{"compound": "NaIrS₂O₈", "space_group": "#147", "method": "DFT (r2SCAN)", "magnetic moment [Bohr magnetons per atom]": 0.00}
{"compound": "delafossite InAgO₂", "system": "-0.5% (0001) biaxial strain", "method": "DFT (PBEsol)", "G_Hill [GPa]": 31.53, "VRH Young's modulus [GPa]": 87.42, "C11 [GPa]": 176.9, "C12 [GPa]": 76.93, "C13 [GPa]": 92.32}
{"compound": "RhGaCl₆", "space_group": "#212", "method": "hybrid DFT (HSE06)", "computed smallest valence-to-conduction band separation at the same k-point [eV]": 3.78}
{"compound": "B₂CTe", "system": "ultrathin sheet, bilayer, 180° twist, B on top of Te", "method": "DFT (r2SCAN)", "electronic density of states near the Fermi level (within about 0.2 eV) [states/eV per atom]": 0.228}
{"compound": "Zn₇Nd₂Ca₃", "space_group": "#57", "method": "DFT (r2SCAN)", "average volume per atom [Å^3/atom]": 23.4}
{"compound": "TaMoCO", "space_group": "P3m1", "system": "on the lattice of TaMoCN", "method": "DFT (r2SCAN)", "computed bandgap energy [eV]": 0.00}
{"compound": "Sn₂BiTe₂", "space_group": "#160", "system": "compare: mixture", "method": "RPBE", "volume V from the Hammer–Hansen–Nørskov functional (RPBE) [Å^3/atom]": 33.62, "RPBE formation energy [eV/atom]": -0.048}
{"compound": "Hf₃La₂O₉", "space_group": "#51", "method": "DFT (r2SCAN)", "theoretical density [g/cm³]": 7.92, "energy of cohesion [eV/atom]": 7.53}
{"compound": "Cs2TlPBr6", "space_group": "Fm-3m", "method": "DFT (r2SCAN)", "theoretical density [g/cm³]": 4.45, "E_compound − E_competing phases [meV atom⁻¹]": 26, "energy of cohesion [eV/atom]": 2.64}
{"compound": "Cs2PaCl6", "space_group": "Fm-3m", "method": "hybrid DFT (HSE06)", "computed smallest valence-to-conduction band separation at the same k-point [eV]": 3.41}
{"compound": "ZnBeSeTe", "space_group": "#156", "method": "DFT (PBEsol)", "m_h* (harmonic average over directions) [m₀]": 0.322, "G_Hill [GPa]": 33.83, "VRH Young's modulus [GPa]": 86.13, "C11 [GPa]": 110.8, "C12 [GPa]": 42.13}
{"compound": "Hf₃CBi", "space_group": "#63", "method": "DFT (r2SCAN)", "magnetic moment [Bohr magnetons per atom]": 0.00}
{"compound": "rock-salt YS", "space_group": "Fm-3m", "method": "DFT (PBEsol)", "average volume per atom [Å^3/atom]": 20.3, "measured": "volume = 20.65 Å³/atom (diffraction)"}
{"compound": "NaAcTc2O6", "space_group": "Pmma", "method": "r2SCAN+rVV10", "computed bandgap energy [eV]": 1.43}
{"compound": "ordered MoSe₁.₂₅Te₀.₇₅", "space_group": "#156", "system": "substitutional Sb on the Te site (site 2 of 3), 1 of 9 replaced", "method": "PBE+D3(BJ)", "computed gap between the highest occupied and lowest unoccupied levels [eV]": 0.000}
{"compound": "LiCuCoF6", "space_group": "P42nm", "method": "DFT (r2SCAN)", "formation energy per atom [eV/atom]": -2.29}